DFT results

crystal & symmetry & case & theory & remark & result & experiment \\
\hline
Cu3SbSe4 & I-42m, #121 & - & r²SCAN & - & compression modulus 65 GPa & - \\
Pb2MnSnBr8 & P2/m, #10 & - & r²SCAN+U+rVV10 & - & b-axis hole mass m_h,b 0.61 m_e; effective mass of holes at 16° to the ab-plane normal 1.1 m_e; m_h at 16° to [100] 3.7 m_e & - \\
BaPd5P3 & Cmcm, #63 & - & r²SCAN & - & phonon-limited resistivity at room temperature along the most conductive direction (r2SCAN) 53.70 μΩ cm & - \\
fluorite-type platinum dialuminide & - & manganese-for-platinum substitution, sublattice concentration 1/8 & r²SCAN & - & cell length a 5.911 Å; mean distance between the dopant and its 8 nearest neighbours 2.570 Å; change in cell volume per atom 0.345 % & - \\
Ti4Nb4Pt & Fmmm & - & r²SCAN & - & nearest-neighbour Nb–Nb distance 2.74 Å; minimum titanium–platinum bond distance d_min 2.75 Å; minimum titanium–niobium bond distance d_min 2.79 Å & - \\
Nd2SiO5 & P21/c & at 300 K & r²SCAN & - & third-order force as a percentage of the second-order force for classical thermal displacements 13; percentage share of four-phonon interactions in the scattering of heat-conducting phonons 6; coherences' conductivity κ_C as a percentage of total lattice thermal conductivity 14 & - \\
Ba3WO6 & Fm-3m & W 4f7/2 core level & HSE & - & core-electron binding energy (CEBE) measured from the VB top 32.38 eV & - \\
RhSF & P3m1, #156 & temperature: 600 K & r²SCAN+rVV10 & - & κ_L ∥ a (within one 100 nm grain) 17 W m⁻¹ K⁻¹; intragrain lattice thermal conductivity along b for a grain size of 100 nm 17 W m⁻¹ K⁻¹; lattice thermal conductivity along the c axis within a single 100 nm grain 0.98 W m⁻¹ K⁻¹ & - \\
CaIn3Zn & I4mm & - & AM05 & - & atomic volume 24.3 Å³ per atom & - \\
C12H9ClMnN8 & P-1, #2 & - & HSE & - & computed E_g^dir 2.20 eV & - \\
GdSeF & P4/nmm & - & r²SCAN & - & energy separation to the next valence band of the same spin 0.00 eV & - \\
CdAl4P4Se & R3m, #160 & - & r²SCAN & signs depend on the cell's orientation & EO coefficient r33 -1.44 pm/V; EO coefficient r22 0.98 pm/V; EO coefficient r51 0.79 pm/V; EO coefficient r13 0.63 pm/V & - \\
HfTe3(001) (P2_1/m)/XeF4(10-2) (P2_1/c) Schottky contact & - & - & r²SCAN+rVV10 with HSE06 band edges & this method failed a lab check: a barrier's change between two metals on one substrate & Schottky barrier height for electrons 0.26 eV; Schottky barrier height for holes 4.39 eV & - \\
BaSrMgS3 & Pnma, #62 & temperature: 600 K & r²SCAN+rVV10 & - & frequency at 50% cumulative lattice thermal conductivity for 100 nm grains 48 cm⁻¹; frequency at 90% cumulative lattice thermal conductivity for 100 nm grains 179 cm⁻¹ & - \\
Sc2IrCuIn4 & Amm2 & - & r²SCAN & - & resistivity × MFP, worst axis 33.5 ×10⁻¹⁶ Ω m² & - \\
Y2RhPtIn4 & Amm2, #38 & - & r²SCAN & - & minimum rhodium–indium bond distance d_min 2.74 Å; minimum platinum–indium bond distance d_min 2.76 Å; minimum yttrium–rhodium bond distance d_min 2.93 Å; minimum yttrium–platinum bond distance d_min 2.98 Å & - \\
MgP2 & Pna21 & W on P's site & r²SCAN, against HSE06's band edges & - & donor ionisation energy (E_C − E_D) 1.22 eV; acceptor energy level E_A measured from the top of the valence band 1.37 eV; ionisation energy of the defect's deepest level with respect to the closer band edge 0.82 eV & - \\
Ca2La3Ru & Immm & - & r²SCAN & - & real permittivity ε′ at 633 nm -6.5; imaginary relative permittivity (2nk) at 633 nm 14 & - \\
(001) double perovskite strontium nickel molybdate surface & I4/m, #87 & Sr2O2 termination above NiMoO4, from the bulk band edges & HSE & - & surface EA 1.56 eV & - \\
C20H16N4O4 & P-1, #2 & - & r²SCAN+rVV10 & - & atomic volume 8.9 Å³ per atom & volume 9.26 Å³/atom (100 K, diffraction) \\
Ti5Si3N & P6_3/mcm, #193 & - & r²SCAN & - & compression modulus 172 GPa & - \\
CaLa2Au & Cmcm & - & r²SCAN & - & average atomic basin volume of calcium from Bader analysis 19.1 Å³; average atomic basin volume of lanthanum from Bader analysis 35.7 Å³; average atomic basin volume of gold from Bader analysis 40.7 Å³ & - \\
Sc2Pd5In & Pbam, #55 & - & r²SCAN & - & free-carrier plasma energy without interband screening 2.56 eV; minimum Drude plasma frequency over polarization directions 2.26 eV; lowest plasmon energy 9.85 eV; α_s (opaque sample) 44 %; light transmittance τ_v of a 10 nm layer 17 %; energy width ΔE of the hyperbolic window 0.00 eV & - \\
La3IrGa3Sn2 & P-62m & - & r²SCAN & - & EFG V_zz (La) -4.65 ×10²¹ V/m²; magnitude of e²qQ/h at the La site 23.2 MHz; frequency of the uppermost La NQR line 4.90 MHz; EFG V_zz (Ga) -8.57 ×10²¹ V/m²; quadrupole asymmetry parameter for gallium 0.04 & - \\